## SrNiZn$_{2}$Ga [P4/mmm, no. 123]
r2SCAN meta-GGA results
principal EFG component V$_{zz}$ at the Ga site: -15.3 ×10²¹ V/m²
asymmetry parameter of the electric field gradient at Ga: 0.00
magnitude of the Ga quadrupole coupling constant: 63.1 MHz
highest zero-field quadrupole resonance frequency of the Ga nuclei: 31.5 MHz

## HfZrGe$_{2}$O$_{8}$ [I$\bar{4}$m2, no. 119], valence-band holes
HSE06 with spin–orbit coupling results
600 K Seebeck coefficient when doped to 1e+18 carriers per cubic centimeter: 816 μV/K
600 K Seebeck coefficient when doped to 1e+19 carriers per cubic centimeter: 617 μV/K
600 K Seebeck coefficient when doped to 1e+20 carriers per cubic centimeter: 420 μV/K
600 K Seebeck coefficient when doped to 1e+21 carriers per cubic centimeter: 226 μV/K

## Ba$_{6}$SrZr(BO$_{3}$)$_{6}$ [R$\bar{3}$, no. 148]
r2SCAN meta-GGA results
hull distance: 0.0 meV per atom
E$_{coh}$: 6.48 eV/atom
density: 4.81 g/cm^3

## cubic PtSn$_{2}$(111) deposited on tetragonal Cu$_{2}$WS$_{4}$(001)
r²SCAN+rVV10 results
remark: this method failed a lab check: work of separation
work of separation W$_{sep}$: 0.35 J m⁻²

## Hf2MoSi2 [C2/m]
DFT (PBEsol) results
formation energy from the elements: -0.69 eV/atom

## Rb$_{3}$Y$_{3}$NpO$_{8}$ [R$\bar{3}$m, no. 166]
r2SCAN meta-GGA results
net spin moment: 0.20 μ_B/atom

## Ba$_{3}$HfIr$_{2}$O$_{9}$ [P6$_{3}$/mmc, no. 194]
r2SCAN meta-GGA results
color coordinate L*: 59
color coordinate a*: -13
b* coordinate in CIELAB colour space: 23
CIELAB chroma C*: 27

## KC$_{6}$HO$_{4}$Cl$_{2}$·2H$_{2}$O [P2$_{1}$/c, no. 14]
r²SCAN+rVV10 results
monolayer thickness excluding van der Waals radii: 9.67 Å
bulk layer spacing d: 9.73 Å
minimum interlayer atom–atom distance: 1.65 Å

## Rb2C3O3N3H [Cmcm]
HSE06 hybrid DFT results
calculated smallest direct gap: 6.03 eV
calculated electronic band gap E$_{g}$ with SOC included: 6.02 eV
experiment: optical gap 4.96 eV (UV absorption cut-off edge)

## CsRb$_{2}$LuI$_{6}$ [R3, no. 146]
PET-MAD-S 1.6+D3(BJ) (machine-learned potential) results
lowest zone-centre optic mode frequency (negative when imaginary): 24.11 cm-1

## Ac$_{3}$ScP$_{2}$N$_{6}$ [P$\bar{3}$m1, no. 164]
r2SCAN meta-GGA results
formation energy from the elements: -1.47 eV/atom

## amorphous SnO$_{2}$-In$_{2}$O$_{3}$-HfO$_{2}$-ZnO (19.2 mol% HfO$_{2}$, 13 mol% In$_{2}$O$_{3}$ and 10.2 mol% ZnO, balance SnO$_{2}$)
r²SCAN+rVV10 results
remark: a learned potential made the glass
density: 7.04 g/cm^3

## Ga$_{3}$BN$_{4}$ [Cm, no. 8]
r2SCAN meta-GGA results
maximum electronic contribution to the Pockels coefficient: 0.70 pm/V

## Hg$_{3}$ZnS$_{4}$ [P$\bar{4}$3m, no. 215]
r²SCAN and r²SCAN+rVV10 results
ion-clamped dielectric constant: 8.70
ionic permittivity: 10.5
index of refraction (n): 2.95
birefringence: 0.000
sub-gap reflectivity R: 0.244
α$_{el}$: 32.8 Å³ per formula unit

## Zn$_{2}$AlPSe$_{2}$ [Cmc2$_{1}$, no. 36]
r²SCAN+rVV10 results
formation energy from the elements: -0.78 eV/atom

## RuRh2Ga3 [P-3m1]
r2SCAN meta-GGA results
Ru 4d partial density of states at the Fermi level per eV per Ru atom: 0.43
Rh 4d partial density of states at the Fermi level per eV per Rh atom: 0.21
Ga 4s partial density of states at the Fermi level per eV per Ga atom: 0.029
Ga 4p partial density of states at the Fermi level per eV per Ga atom: 0.075

## AgGaSi3H2Cl3 [P-1]
HSE06 with spin-orbit coupling where it matters, averaged at 300 K, over all directions results
average effective mass of holes with the HSE06 hybrid functional: 0.53 m₀

## Sr2Zn [I4/mmm]
r2SCAN meta-GGA results
principal EFG component V$_{zz}$ at the Sr site: 0.32 ×10²¹ V/m²
asymmetry parameter of the electric field gradient at Sr: 0.00
magnitude of the Sr quadrupole coupling constant: 2.36 MHz
highest zero-field quadrupole resonance frequency of the Sr nuclei: 0.393 MHz
principal EFG component V$_{zz}$ at the Zn site: 0.23 ×10²¹ V/m²
asymmetry parameter of the electric field gradient at Zn: 0.00

## InBi [P4/nmm]
r²SCAN with spin–orbit coupling results
remark: The undoped crystal's own electrons and holes change the coefficient by 10 μV/K or more up to 10²⁰ per cm³ at 300 K, up to 10²¹ at 600 K and up to 10²¹ at 900 K, and the second set's often at heavier doping and lower temperature too. Those values hang on the overlap, and on giving electrons and holes the same relaxation time. r2SCAN can close a real gap. HSE06 gives these bands no gap
thermopower S (undoped, a direction, 300 K): 34 μV/K
thermopower S (undoped, a direction, 600 K): 39 μV/K
thermopower S (undoped, a direction, 900 K): 35 μV/K
thermopower S (undoped, c direction, 300 K): 34 μV/K
thermopower S (undoped, c direction, 600 K): 45 μV/K
thermopower S (undoped, c direction, 900 K): 46 μV/K

## ordered Cd$_{0.5}$Zn$_{0.5}$Te [P$\bar{4}$m2, no. 115]
r²SCAN+rVV10 results
F$_{vib}$ including zero-point energy at 50 K: 20 meV per atom
F$_{vib}$ including zero-point energy at 100 K: 12 meV per atom
F$_{vib}$ including zero-point energy at 200 K: -17 meV per atom
F$_{vib}$ including zero-point energy at 298 K: -57 meV per atom
F$_{vib}$ including zero-point energy at 600 K: -225 meV per atom
F$_{vib}$ including zero-point energy at 1000 K: -508 meV per atom

## Ca$_{2}$LaInTe$_{4}$ [P2/m, no. 10], at 300 K
r²SCAN+rVV10 results
lattice thermal conductivity along the a axis: 2.7 W/m·K
lattice thermal conductivity along the b axis: 2.9 W/m·K
κ$_{L}$ along c: 2.7 W/m·K

## CdBeTe$_{2}$ [Pmc2$_{1}$, no. 26]
r²SCAN with spin–orbit coupling results
spin splitting ΔE$_{VB}$: 0.00 meV
linear-in-k valence-band spin-splitting parameter: 0.30 eV Å
conduction-band spin splitting Δ$_{c}$: 0.00 meV
conduction-band spin-splitting coefficient α: 0.16 eV Å

## Rb2NaAlO3 [C2/m]
r2SCAN meta-GGA results
Bader partial charge averaged over Rb sites: 0.81 e
Bader partial charge averaged over Na sites: 0.87 e
Bader partial charge averaged over Al sites: 2.52 e
Bader partial charge averaged over O sites: -1.67 e

## HfZrAl2 [P4/mmm]
r2SCAN meta-GGA results
magnitude of the Zr quadrupole coupling constant: 14.8 MHz
highest zero-field quadrupole resonance frequency of the Zr nuclei: 4.43 MHz
principal EFG component V$_{zz}$ at the Al site: -2.68 ×10²¹ V/m²
asymmetry parameter of the electric field gradient at Al: 0.01
magnitude of the Al quadrupole coupling constant: 9.51 MHz
highest zero-field quadrupole resonance frequency of the Al nuclei: 2.85 MHz